Young's modulus: theory against experiment

GdB6 (Pm-3m): expt.: 209 GPa (polycrystal, 96.7% dense) | calculated: PBE 244 GPa; HSE06 257 GPa; r2SCAN+D4 264 GPa; PBE0 258 GPa; LDA 260 GPa; PBEsol 246 GPa; BEEF-vdW 246 GPa; RPBE 234 GPa
cubic ZrO2 (Fm-3m): expt.: 210 GPa (cubic); 200 GPa (cubic, ceramic, 293 K) | calculated: r2SCAN 302 GPa; optB88-vdW 289.5 GPa; PET-OMat-S (machine-learned potential) 273.1 GPa; PET-OMAD-S (machine-learned potential) 293.7 GPa; AM05 290.3 GPa; PBEsol 289.1 GPa; PBE 271.5 GPa; LDA 306.6 GPa
MgTi2O5 (Cmcm): expt.: 241 GPa (polycrystal); 250 GPa (298 K) | calculated: r2SCAN 104 GPa
Fe3Al (Fm-3m): expt.: 141 GPa | calculated: vdW-DF3-opt2 213 GPa; PBE 169.5 GPa; optB86b-vdW 210 GPa; LDA 225.3 GPa; revPBE+D3 228 GPa; vdW-DF-cx 222 GPa; PBEsol 231 GPa; optB88-vdW 191 GPa
zinc-blende BAs: expt.: 388 GPa (cubic, single crystal) | calculated: r2SCAN 310 GPa; PET-OMAD-S+D3(BJ) (machine-learned potential) 263.2 GPa; PBE 285 GPa; HSE06 317 GPa; PBEsol 294.7 GPa; LDA 308.9 GPa; PET-MAD-S 1.6 (machine-learned potential) 274.2 GPa; vdW-DF2 254 GPa
α-Sb2Te3: expt.: 45 GPa (polycrystal, 300 K, resonant ultrasound) | calculated: PBE0 25.5 GPa; r2SCAN 36 GPa; PBE 29.3 GPa; vdW-DF3-opt2 56.6 GPa; optB86b-vdW 54.7 GPa; LDA 68.6 GPa; r2SCAN0 32.3 GPa; PBEsol 60.3 GPa
Fe2SiO4 (Pnma): expt.: 141 GPa (296 K, from the bulk modulus and Poisson's ratio measured by Chung) | calculated: r2SCAN 128 GPa; r2SCAN+U 124 GPa; LDA 154 GPa; HSE06 121 GPa; r2SCAN+D4 133 GPa; PBE0 123 GPa; r2SCANh 133 GPa; PBE+U 87.8 GPa
rock-salt NbC: expt.: 580 GPa; 429 GPa (polycrystal, 300 K, nanoindentation); 455 GPa (nanoindentation) | calculated: PW91 509.3 GPa; RPBE 486 GPa; r2SCAN 524 GPa; vdW-DF-cx 505.6 GPa; LDA 556.3 GPa; PBEsol 527.6 GPa; PBE 501.8 GPa; HSE06+D3 610 GPa
BaSO4 (Pnma): expt.: 57.8 GPa (barite, polycrystal, natural massive barite) | calculated: PBE 29.3 GPa; HSE06 42.8 GPa; LDA 51.5 GPa; BEEF-vdW 45.3 GPa; r2SCAN 54 GPa; PBE0 44.1 GPa; PBEsol 38 GPa; vdW-DF2 48.7 GPa
cubic Yb2O3: expt.: 199 GPa (polycrystal, compiled measured moduli); 190 GPa (ceramic) | calculated: r2SCAN 180 GPa
CePO4 (P21/c): expt.: 150 GPa (polycrystal) | calculated: PBE+D3 135 GPa; revPBE 108 GPa; PBE0 141 GPa; HSE06 139 GPa; LDA 148 GPa; HSEsol 152 GPa; PBEsol 139 GPa; revPBE+D3 133 GPa
tongbaite (Cr3C2): expt.: 400 GPa; 386 GPa (Cr3C2 type) | calculated: LDA 494 GPa; BLYP 365 GPa; PBEsol 474 GPa; PBE 434 GPa; rVV10 414 GPa; BEEF-vdW 433 GPa; SCAN 416 GPa; r2SCAN 401 GPa
jeppeite (K2Ti6O13): expt.: 274.4 GPa (single crystal, whisker, along its axis); 280 GPa (single crystal, whisker, tensile) | calculated: r2SCAN 155 GPa; r2SCAN+rVV10 158 GPa